DFT results

compound	symmetry	case	method	result	experimental value
hexagonal BeS	P6₃mc, hexagonal	-	PBEsol, harmonic	ratio of upper to lower edge frequency of the lowest phonon band gap (PBEsol, 1 if no gap) 1.41; PBEsol zero-point energy 75.5 meV atom⁻¹; phonon entropy at 298 K calculated with the PBEsol functional 30.2 J/(mol K)	BeS (cubic, F-43m): standard entropy = 34 J/(mol K)
ScAu4	I4/m	element: Au	PBEsol, harmonic, at constant volume	PBEsol harmonic phonon heat capacity CV at 298 K 120.5 J/(mol K)	-
monoclinic TmPb₂SbO₆	C2/c, monoclinic	-	r²SCAN, harmonic, at constant volume	constant-volume heat capacity at 298 K (r2SCAN, harmonic approximation) 206 J/(mol K)	-
NbAs	I41md	-	PET-OMAD-S (machine-learned potential)	lowest optical phonon frequency at Γ (imaginary shown as negative) 139.4 1/cm; coefficient of linear expansion at 300 K averaged over the three principal axes 7.627 ×10⁻⁶ K⁻¹; average Grüneisen parameter at 300 K 1.571; heat capacity at constant pressure (300 K) 46.58 J/(mol K); entropy at 298.15 K 57.28 J/(mol K)	heat capacity = 46.08 J/(mol K) (Weyl semimetal phase, single crystal, 300 K, thermal relaxation calorimetry)
tetragonal ZnLiKCl₄	I-4, tetragonal	-	a learned potential, harmonic, on a structure that the potential relaxed and DFT didn't	ω_upper/ω_lower of the lowest phonon gap (MLIP, 1 if none) 1.27; zero-point vibrational energy (ZPVE) from a machine-learning interatomic potential 32.0 meV atom⁻¹; harmonic lattice entropy at 298 K from ML force field phonons 248.5 J/(mol K)	-
rhombohedral LiSbTe₂	R-3m, rhombohedral	temperature: 600	self-consistent phonons (a learned potential corrected by PBEsol, on DFT's structure as the potential relaxed it when warm)	vibrational free energy at 600 K (SCPH, PBEsol-corrected ML potential) -221.4 meV atom⁻¹; S_vib(600 K) from SCPH with a PBEsol-corrected MLIP 242.0 J/(mol K); onset temperature of dynamic stability by SCPH using a PBEsol-corrected machine-learning potential 0.0 K	-
cubic perovskite RuSrO₃	-	double counting: following, kelvin: 600	PBEsol+DMFT at 600 K, paramagnetic	DMFT bandgap Eg in the PM phase 0.0 eV; ratio of the DMFT effective mass to the band mass 2.3; Sommerfeld coefficient γ per formula unit from DMFT 38.8 mJ/(mol K²); largest PM-state long-lived site magnetic moment along one axis calculated with DMFT 1.1 Bohr magnetons; largest unscreened (instantaneous) local moment along one axis within DMFT 1.79 Bohr magnetons	RuSrO3 (Pnma): Sommerfeld coefficient = 30 mJ/(mol K²) (from 1 to 7 K, by relaxation calorimetry, on a polycrystal); RuSrO3 (phase not stated): band gap = 0 eV (metallic, no gap)
cubic NiHoSb	F-43m, cubic	-	self-consistent phonons (a learned potential corrected by r²SCAN, on DFT's structure as the potential relaxed it when warm)	SCPH stabilisation temperature with a machine-learned force field corrected to the r2SCAN level 0.0 K; lowest cell-doubling ω_static (SCPH, 600 K, r2SCAN-corrected MLP) 81 1/cm; lowest static optical phonon frequency at Γ (SCPH, r²SCAN-corrected potential, 600 K) 155 1/cm; static frequency of the softest zone-centre optic mode, when that mode is polar, from SCPH at 600 K using an r²SCAN-corrected interatomic potential 155 1/cm; static ω_min in the supercell (SCPH, r2SCAN-corrected ML potential, T = 600 K) 56 1/cm; S_vib (600 K, SCPH, r2SCAN-corrected MLIP) 160.8 J/(mol K)	-
zinc-blende GaSb	F-43m	-	PET-OMAD-S (machine-learned potential)	coefficient of linear expansion at 300 K averaged over the three principal axes 6.751 ×10⁻⁶ K⁻¹; average Grüneisen parameter at 300 K 0.698; heat capacity at constant pressure (300 K) 47.88 J/(mol K); entropy at 298.15 K 78.62 J/(mol K)	linear thermal expansion coefficient = 6.9 10⁻⁶/K (zincblende, 300 K), Grüneisen parameter = 0.75 (high-temperature value, thermal expansion), heat capacity = 48.5 J/(mol K) (298.15 K), standard entropy = 75 J/(mol K) (zincblende, 298 K)
tetragonal Mg₄CaGe₃	P4/mmm, tetragonal	element: Ca	PBEsol, harmonic	ratio of upper to lower edge frequency of the lowest phonon band gap (PBEsol, 1 if no gap) 1.11; PBEsol zero-point energy 32.4 meV atom⁻¹; phonon entropy at 298 K calculated with the PBEsol functional 264.8 J/(mol K); PBEsol calcium phonon band center 107 1/cm; PBEsol ⟨F⟩ of Ca 29 N/m; 1D u_rms (Ca, 0 K, PBEsol) 0.0646 Å	-
trigonal V₆Mg₃C₂N₆	P-31m, trigonal	-	PBEsol, quasi-harmonic to first order, at constant pressure, with the electrons' part, if any	isobaric heat capacity Cp at 300 K (PBEsol) 311 J/(mol K)	-
cubic C	Fd-3m, cubic	at p = 4 GPa	PET-OMAD-S (machine-learned potential)	coefficient of linear expansion at 300 K averaged over the three principal axes 1.280 ×10⁻⁶ K⁻¹; average Grüneisen parameter at 300 K 0.882; heat capacity at constant pressure (300 K) 6.425 J/(mol K); entropy at 298.15 K 2.466 J/(mol K)	C (diamond, Fd-3m) at ambient pressure: linear thermal expansion coefficient = 1 10⁻⁶/K (300 K, type IIa), Grüneisen parameter = 1.1 (derived from expansion, compressibility and heat capacity), heat capacity = 6.03 J/(mol K) (298 K), standard entropy = 2.377 J/(mol K) (298 K)